Simulation summary

r²SCAN+rVV10 with HSE06 band edges predicts that Sr on Ag's site in AgMg2InSe4 in I-42m has a transition level above valence band (+1/0) of 2.18 eV and a transition level below conduction band (+1/0) of 0.04 eV.

r²SCAN with HSE06 band edges predicts that a Zn antisite on the Be site (Zn_Be) in Zn3BeSe4 in I-42m (at the chemical potential limit most favorable to the defect) has a formation energy with Fermi level at valence band top (charge 0) of 0.05 eV.

DFT (r2SCAN) predicts that InAl3As4 in P-43m (-1.6% uniaxial strain along [001]) has a lowest optical phonon at the zone centre (negative if imaginary) of 74.97 cm⁻¹, a mean lattice thermal conductivity at 300 K of 31.10 W/(m K), a lattice thermal conductivity across the c axis at 300 K of 31.51 W/(m K), a lattice thermal conductivity along the c axis at 300 K of 30.27 W/(m K) and a mean lattice thermal conductivity at 300 K with a single isotope of each element of 31.18 W/(m K).

DFT (r2SCAN) predicts that Ge7Si9 in Pm (at a temperature of 300 K) has a lattice thermal conductivity (a) of 28 W/(m K), a lattice thermal conductivity (b) of 48 W/(m K) and a lattice thermal conductivity (c) of 33 W/(m K).

SevenNet-l3i5 (machine-learned potential) predicts that Ga4SeTe5 in Imm2 has a lowest optical phonon at the zone centre (negative if imaginary) of -98.88 cm⁻¹.

r²SCAN+rVV10 gives ZnIn2SnSb4 in I-42m a nearest neighbours (Zn–Sb) of 2.64 Å, a nearest neighbours (In–Sb) of 2.81 Å and a nearest neighbours (Sn–Sb) of 2.83 Å.

DFT (r2SCAN) gives the crystalline AlV/a-Al2O3 interface, interfacial oxygen 4.5 nm⁻² (remark: a learned potential made the glass) a work function of the parted electrode of 4.264 eV and a unrelaxed work of separation of 2.237 J/m².

hybrid DFT (HSE06) gives Ba3Sc2O5F2(001) surface in I4/mmm (terminated by F over Ba, from the bulk band edges) a surface ionization energy of 4.17 eV.

DFT (r2SCAN) gives the 119Sn Mössbauer resonance in Mg3PdSn in Pmma an isomer shift against CaSnO3 or SnO2 (Sn) of 2.29 mm/s, a quadrupole splitting (Sn) of -0.80 mm/s, a field gradient Vzz (Sn) of 9.57 ×10²¹ V/m² and a field gradient's asymmetry (Sn) of 0.15.

DFT (r2SCAN) predicts that Zn-site Hg (Hg_Zn) in Cd3ZnSe4 in Pmm2 (substitution level 1/4) has a calculated widest gap near the Fermi level of 1.002 eV and a calculated gap between filled and empty levels of 1.002 eV.

DFT (r2SCAN) gives Hf2Co12Si7 in P-6 a formation energy of -0.47 eV/atom.

DFT (r2SCAN) gives CaLaRhPt in Amm2 a shear modulus of 26.7 GPa, a Young's modulus of 71.6 GPa, a Poisson ratio of 0.34, a density of 8.51 g/cm³, a hydrostatic bulk modulus of 75.6 GPa and a universal anisotropy index of 0.17.

DFT (r2SCAN) gives Li2CdSiO4 in Pnma a rms displacement along one axis at 298 K (Li) of 0.104 Å, a rms displacement along one axis at 298 K (Cd) of 0.095 Å, a rms displacement along one axis at 298 K (Si) of 0.070 Å and a rms displacement along one axis at 298 K (O) of 0.089 Å.

DFT (r2SCAN) gives a randomly substituted solid solution of AlxSc1−xN (x = 0.933) in P6_3mc a mean nearest neighbour distances (Al–N) of 1.90 Å and a mean nearest neighbour distances (Sc–N) of 2.05 Å.

optB86b-vdW predicts that Ge4SeS7 in Cc has a net magnetic moment of 0.00 μB/atom.

DFT (r2SCAN) gives LuCoGe2 in Cmcm a plasma frequency of 4.80 eV, a rms Fermi velocity of 6.10 ×10⁵ m/s, a resistivity times mean free path of 13.4 ×10⁻¹⁶ Ω m², a lowest plasma frequency of 2.68 eV, a highest plasma frequency of 5.97 eV and a resistivity times mean free path along best axis of 8.95 ×10⁻¹⁶ Ω m².

DFT (PBEsol) gives VAlO2 in R-3m a volume of 10.3 Å³/atom.

DFT (LDA) predicts that orthorhombic RhGe has a formation energy of -0.59 eV/atom. In experiments on it, the formation enthalpy is -113.8 kJ/mol (direct synthesis calorimetry).

hybrid DFT (HSE06) gives the (001) surface of RbGd2CuSe4 in Cmcm (ending in half a plane of RbCuSe over Se, from the bulk band edges) a surface electron affinity of 3.34 eV.

DFT (r2SCAN) gives BaRhSn in C2/m an absorption of a small sphere in water (400 to 700 nm) of 22 μm²/μm³ and an absorption of a small sphere in water (700 to 1350 nm) of 5.1 μm²/μm³.

DFT (r2SCAN) gives amorphous Fe56Co20B16P8 (remark: a learned potential made the glass) a harmonic heat capacity (100 K) of 0.236 J/(g K), a harmonic heat capacity (150 K) of 0.336 J/(g K), a harmonic heat capacity (200 K) of 0.395 J/(g K), a harmonic heat capacity (250 K) of 0.432 J/(g K), a harmonic heat capacity (300 K) of 0.456 J/(g K) and a harmonic heat capacity (400 K) of 0.484 J/(g K).

vdW-DF-C09 predicts that ZnSc2Ni in P4/mmm has a density of states within about 0.4 eV of the Fermi level of 0.711 states/eV per atom.

DFT (r2SCAN) predicts that NaAg2EuF8 in I422 has a nearest neighbours (Ag–F) of 2.10 Å, a nearest neighbours (Eu–F) of 2.33 Å and a nearest neighbours (Na–F) of 2.42 Å.

TM predicts that a free-standing 2D crystal of As2SSe2 in R-3m (1 layer thick) (remark: doubtful: it includes the strain energy of another functional's geometry) has a formation energy of -0.10 eV/atom.